Simulation summary

r²SCAN predicts that byströmite (MgO6Sb2) has a rms displacement along one axis at 298 K (Mg) of 0.067 Å, a rms displacement along one axis at 298 K (Sb) of 0.050 Å and a rms displacement along one axis at 298 K (O) of 0.071 Å.
r2SCAN with spin–orbit coupling gives electrons in CaAl12Si4O27 (P-3) a Seebeck coefficient at 600 K (doping 1e+18 per cm³) of -479 μV/K, a Seebeck coefficient at 600 K (doping 1e+19 per cm³) of -284 μV/K and a Seebeck coefficient at 600 K (doping 1e+20 per cm³) of -108 μV/K.
r2SCAN+rVV10 predicts that orthorhombic Bi4Ca2Zn3 (Cmce) has an interband ε2 (3 eV) of 19 and an interband ε2 (5 eV) of 6.3.
r²SCAN gives tetragonal Ba2Ga7Ni (P-4m2) an absorption of a small sphere in water (400 to 700 nm) of 15 μm²/μm³ and an absorption of a small sphere in water (700 to 1350 nm) of 5.4 μm²/μm³.
r²SCAN predicts that SrLaAlO4 (I4mm) has an isochoric specific heat at 298 K of 0.435 J/(g K).
r2SCAN+rVV10 predicts that orthorhombic Cl2O4Rb5Sb (Amm2) has a volume of 25.6 Å³/atom.
r²SCAN gives tetragonal O4TmV (I41/amd) an electron Frohlich coupling of 2.73, an electron polaron binding of 174 meV, an electron polaron mass of 2.1 m_e, a hole Frohlich coupling of 5.57 and a mean longitudinal polar phonon of 62 meV.
r²SCAN predicts that rhombohedral K2Nb3O12Pu (R-3m) has an electron density of states mass of 1.2 m_e, an effective density of conduction states at 300 K of 3.5e+19 per cm³, a distance to the next conduction band of its spin of 0.21 eV, a hole mass of 3.4 m_e, a hole density of states mass of 7.5 m_e and an effective density of valence states at 300 K of 5.1e+20 per cm³.
TM gives rhombohedral ordered Zr0.5Hf0.5C (R3m) a volume of 16.0 Å³/atom.
DFT-LDA predicts that Re5S2Se4Te4 (P3m1) has a density of states within about 0.4 eV of the Fermi level of 0.686 states/eV per atom.
r²SCAN predicts that Ni3S4 (Fd-3m) has a net moment of 0.04 μB/atom.
TASK gives tetragonal CuLa2LiO2S2 (P-4m2) (remark: doubtful) a mean electron mass of 0.73 m_e.
r2SCAN+rVV10 predicts that monoclinic Bi5Pt3Te (P2/m) has a plasma frequency of 3.55 eV, a rms Fermi velocity of 5.75 ×10⁵ m/s, a resistivity times mean free path of 24.7 ×10⁻¹⁶ Ω m², a lowest plasma frequency of 3.16 eV, a highest plasma frequency of 4.08 eV and a resistivity times mean free path along best axis of 19.4 ×10⁻¹⁶ Ω m².
r2SCAN+rVV10 predicts that monoclinic ordered CaSe0.75S0.25 (P2/c) (remark: without LO-TO splitting) has a top optical phonon of 266 cm-1.
r2SCAN+U gives V2OF5 (P1) (at 600 K) a lattice thermal conductivity within one 100 nm grain (a) of 2.8 W/(m K), a lattice thermal conductivity within one 100 nm grain (b) of 2.8 W/(m K) and a lattice thermal conductivity within one 100 nm grain (c) of 3.3 W/(m K).
r²SCAN gives zinc-blende AlN a volume of 10.4 Å³/atom. Measurements on AlN (P63mc) find a volume of 10.43 Å³/atom (diffraction).
LAK gives trigonal Au2Cu2Mo (P-3m1) a density of states within about 0.2 eV of the Fermi level of 0.480 states/eV per atom.
r2SCAN+U predicts that orthorhombic BaFe4O8Sr (Imm2) has a mean Bader basin volume (Ba) of 25.8 Å³, a mean Bader basin volume (Sr) of 16.8 Å³, a mean Bader basin volume (Fe) of 9.8 Å³ and a mean Bader basin volume (O) of 16.0 Å³.
r²SCAN predicts that tetragonal MgTaZn2 (P4/mmm) (remark: metallic, and in good metals electrons carry most of the heat) has a bulk over shear modulus of 1.65, a longitudinal sound speed of 4.63 km/s, a transverse sound speed of 2.68 km/s, a mean sound speed of 2.97 km/s, a Debye temperature of 351 K and a minimum lattice thermal conductivity of 0.87 W/(m K).
r²SCAN gives YAg3Pd4O12 (Im-3) a states at the Fermi level of 0.47 per eV per atom.
r2SCAN+rVV10 predicts that the cubic Cu2O(110)/cubic ZnS(110) interface has a shortest distance across of 2.00 Å.
r²SCAN gives orthorhombic CuNi2S3 (Fdd2) a net moment of 0.02 μB/atom.
DFT-LDA gives hexagonal PtRu (P-6m2) a volume of 14.0 Å³/atom.
HSE gives a nearest-neighbor Ta_Hf–Al_Zr pair in ordered Hf0.5Zr0.5O2 (Pc) (chemically ordered alloy) (remark: some electrons of Al_Zr–Ta_Hf(-3) may be the host's own) a binding energy (positive if they attract) (Al_Zr(-1) + Ta_Hf(-2) → Al_Zr–Ta_Hf(-3)) of -0.01 eV.